DFT results

At the DFT-r2SCAN level, NaSe in P-62m shows an energy of formation of -1.0 eV/atom. Experiment gives it a formation enthalpy of -194.2 kJ/mol.
According to r2SCAN+rVV10, orthorhombic magnesium germanium nitride in No. 33 has an energy of formation of -0.8 eV/atom.
According to DFT-r2SCAN, Pd2Ag intermetallic in No. 12 has an energy of formation of 0.0 eV/atom.
According to SevenNet-l3i5 (machine-learned potential), AgBiOTe in P4/nmm has an energy of formation of -0.6 eV/atom.
According to DFT-r2SCAN, yttrium scandium hydride (YScH) in No. 194 has an energy of formation of -0.3 eV/atom.
At the r2SCAN+rVV10 level, Rb2CePuSe4 in P2/m shows an energy of formation of -1.9 eV/atom.
At the r2SCAN+rVV10 level, MnS2 (manganese disulphide) in No. 31 shows an energy of formation of -0.8 eV/atom. In the lab, MnS2 (hauserite, Pa-3) shows a formation enthalpy of -223.8 kJ/mol (298.15 K).
According to DFT-r2SCAN, Ba3Y intermetallic in No. 65 has an energy of formation of 0.2 eV/atom.
At the r2SCAN+U level, KGdCuO3 in Immm shows an energy of formation of -2.2 eV/atom.
At the PET-OMAD-S (machine-learned potential) level, Zr2Cu2SiGeP2 in P-4m2 (1 + 1 superlattice) shows an energy of formation of -0.8 eV/atom.
At the PET-OMat-S (machine-learned potential) level, ordered Mg0.5Zn1.5Ni in No. 191 shows an energy of formation of -0.2 eV/atom.
According to r2SCAN+rVV10, lead gadolinium iodide (PbGd2I2) in No. 164 has an energy of formation of -1.2 eV/atom.
At the optB86b-vdW level, beryllium selenide (BeSe2) in No. 58 shows an energy of formation of -0.3 eV/atom.
At the SevenNet-0 (machine-learned potential) level, LiPd2 intermetallic in No. 227 shows an energy of formation of -0.2 eV/atom.
At the r2SCAN+rVV10 level, Tl3PaTe4 in Cmmm shows an energy of formation of -0.6 eV/atom.
According to DFT-r2SCAN, Hg4In3 in P-1 has an energy of formation of 0.0 eV/atom.
At the DFT-r2SCAN level, scandium aluminum oxide (Sc6Al2O) in No. 225 shows an energy of formation of -1.0 eV/atom.
At the optB86b-vdW level, CrB-type PdZr shows an energy of formation of -0.7 eV/atom. Measurements on PdZr (Cm) find a formation enthalpy of -122.6 kJ/mol (high-temperature mixing calorimetry at 1400 K).
At the DFT-r2SCAN level, AgCdF4 in I4/mcm shows an energy of formation of -1.9 eV/atom.
According to DFT-HSE06, titanium tungsten antimonide (Ti5WSb2) in No. 115 has an energy of formation of -0.3 eV/atom.
At the r2SCAN+rVV10 level, calcium tin sulfide (Ca2SnS4) in No. 11 shows an energy of formation of -1.4 eV/atom.
According to DFT (LDA), Hf2NbIrO8 in Cmm2 (remark: doubtful: it includes the strain energy of another functional's geometry) has an energy of formation of -3.0 eV/atom.
At the DFT-r2SCAN level, lanthanum iron hafnium nitride (LaFeHf2N4) in No. 63 shows an energy of formation of -1.5 eV/atom.
According to DFT-r2SCAN, olivine-type cadmium orthogermanate in No. 62 has an energy of formation of -1.6 eV/atom.
According to DFT-HSE06, CdZnTe2 in P3m1 (remark: doubtful: it includes the strain energy of another functional's geometry) has an energy of formation of -0.3 eV/atom.
At the DFT-r2SCAN level, copper aluminum tantalum oxide (CuAl7Ta16O48) in No. 65 shows an energy of formation of -3.0 eV/atom.
At the DFT-r2SCAN level, AgAsF6 (silver(I) hexafluoroarsenate) in No. 163 shows an energy of formation of -2.1 eV/atom.
According to DFT-r2SCAN, V3Fe2Ru2 intermetallic in No. 166 has an energy of formation of -0.2 eV/atom.
According to DFT-r2SCAN, lutetium scandium silicide (LuScSi) in No. 139 has an energy of formation of -0.7 eV/atom.
According to DFT-r2SCAN, Sc3NiRh2Sn3 intermetallic in No. 189 has an energy of formation of -0.8 eV/atom.
At the DFT-r2SCAN level, KNbS6 in Cc shows an energy of formation of -0.8 eV/atom.
According to r2SCAN+rVV10, antipolar orthorhombic zirconium(IV) oxide has an energy of formation of -3.8 eV/atom. Experimentally, ZrO2 (baddeleyite, P21/c) has a formation enthalpy of -258.2 kcal/mol.